Simulation summary

Crystal, Space group, System, Theory, Remark, Result, measured
Cr5VO10, P-1, -, r2SCAN+U, -, volume per atom 10 Å³ per atom, -
Au3Pd2, I4/mmm, -, EAM (force field), -, "c44 54.29 GPa; Poisson's ratio νH in the Hill approximation 0.405; speed of sound (longitudinal, polycrystalline) 3.674 km/s; speed of sound (shear waves, polycrystal) 1.472 km/s; Debye temperature from elastic constants 196.7 K", -
Sc2In3N5, Imm2, -, r2SCAN+SOC, -, mh* (harmonic average over directions) 0.717 m0, -
SrCaNi2O4, I4/mmm, -, r2SCAN meta-GGA, -, formation energy from the elements -2.0 eV per atom, -
In6WO12, R-3, +3% biaxial strain in the (0001) plane, r2SCAN+D3(BJ)-ATM, -, volume per atom 13 Å³ per atom, unstrained In6WO12 (R-3): volume 12.19 Å³/atom (diffraction)
amorphous Ge27Sb25S24Se24, -, -, r2SCAN+rVV10, a learned potential made the glass, average Z*(Ge) 2.21 e; average Z*(S) -2.11 e; average Z*(Sb) 1.41 e; average Z*(Se) -1.82 e, -
Tl2SeS2, Cmc21, -, r2SCAN+rVV10 shifted to the HSE06 gap, -, calculated energy difference ΔE (absorption onset minus band gap) 0.27 eV; absorption threshold for vertical transitions at α = 10 μm⁻¹ 2.24 eV; coefficient of direct absorption for 589 nm light 6.9 per μm; photovoltaic efficiency limit of a 0.5 μm film from direct optical transitions 25.0 %, -
2H-WSe2, -, W on the Se site (WSe), r2SCAN+rVV10 with HSE06 band edges, further charges may be stable, "E_ZPL (electron capture, initial charge +1) 0.80 eV; Franck-Condon shift dFC for capture of an electron by a center of charge +1 0.06 eV; emission peak energy for radiative electron capture in charge state +1 0.74 eV; emission FWHM at 300 K for electron capture in charge state +1 0.13 eV", -
I41md NbP(001) on P213 PtAl(100), -, -, r2SCAN+rVV10, -, shortest nearest-neighbour distance across the interface 2.69 angstrom, -
junction between Ge0.3125Si0.6875 and Ge0.59375Si0.40625 (substrate: Si(110)), -, -, HSE06 + spin-orbit coupling, -, CBO (Ge0.59375Si0.40625 − Ge0.3125Si0.6875) 0.0697 eV; VBO (Ge0.3125Si0.6875 − Ge0.59375Si0.40625) -0.301 eV; calculated Eg(Si0.6875Ge0.3125) 0.848 eV; calculated Eg(Si0.40625Ge0.59375) 0.616 eV, -
GeBr3, R-3, on the lattice of GeI3, r2SCAN+D3(BJ), -, calculated direct band gap 3.052 eV, -
Tl3TeCl, C2/m, -, r2SCAN+rVV10, -, lowest zone-center optical phonon frequency (negative if imaginary) 14.05 cm-1, -
Mn2FePt5, Cmmm, -, r2SCAN meta-GGA, -, volume per atom 15 Å³ per atom, -
CuBS2, I-42d, N on S's site, r2SCAN with HSE06 band edges, further charges may be stable, unpaired electron number in the q = 0 state 1; unpaired electron number in the q = -1 state 0.00, -
NaLiTeO4, I-4, +0.8% uniaxial strain along [110], r2SCAN meta-GGA, -, lowest zone-center optical phonon frequency (negative if imaginary) 143.0 cm-1, -
ordered Ge0.5Si0.5S2, I-4, "H interstitial (H_i), in the growth that favours it most", r2SCAN with HSE06 band edges, further charges may be stable, formation energy at the VBM for charge state +1 -0.50 eV; formation energy at the VBM for charge state -1 4.31 eV, -
SrZr0.375Hf0.625O3, Pnma, random alloy, HSE06 hybrid DFT, -, calculated bandgap energy 5.7 eV, -
MnAuAl, P63/mmc, -, r2SCAN meta-GGA, -, largest sphere-integrated spin magnetic moment 4.01 μB; total energy of the lowest non-AM ordering minus that of the lowest AM ordering -82 meV per magnetic atom, -
Ga4AlN4As, Imm2, -, r2SCAN meta-GGA, -, calculated bandgap energy 0.0 eV, -
BaRhGa2, Pmmn, -, r2SCAN meta-GGA, -, "width of the energy range where the principal components of Re ε differ in sign 0.19 eV; mean ε2 over 800–2500 nm (interband only, no Drude term) 33", -
RbBrF2, P63/mmc, +2% biaxial strain in the (0001) plane, revTPSS, -, energy difference ΔE with respect to the unstrained lattice -0.266 meV/atom; mean biaxial stress (tension positive) 0.325 GPa, -
PtP2O6F2, P-3, at 600 K, r2SCAN+rVV10, -, third-order anharmonic force in classically sampled thermal configurations as a percent of the harmonic force 18; four-phonon percentage of the total scattering rate of heat-carrying phonons 27; coherences' conductivity κC as a percentage of total lattice thermal conductivity 11, -
Bi4V2O11, P-1, Mo atom occupying a vanadium lattice site (Mo_V), r2SCAN with HSE06 band edges, further charges may be stable, "zero-phonon line for hole capture in charge state 0 2.68 eV; lattice reorganization energy λ (h⁺ capture, initial q = 0) 0.69 eV; average phonon energy for hole capture in charge state 0 77 meV; HR factor S, lower limit (h⁺ capture, charge state 0) 9.0; classical energy barrier for hole capture by multiphonon emission at charge 0 1.44 eV; emission maximum assuming radiative hole capture by a center of charge 0 1.99 eV", -
alpha-PbO2-type GeO2, Pbcn, +4.5% shear strain between [010] and [100], TPSSh, -, calculated direct band gap 3.293 eV, "unstrained GeO2 (rutile, P42/mnm): band gap 4.68 eV"